Experimentally, MgH2 (P42/mnm) at ambient pressure has a volume of 10.27 Å³/atom (diffraction). Calculations on alpha-magnesium hydride [P42/mnm, #136] (at p = 7.5 GPa) with rev-vdW-DF2 yield a V/N of 9 Å^3/atom.

With HSE06 hybrid DFT, we obtain for AgSiBO4 [R-3m, #166] a calculated band gap of 4.0 eV.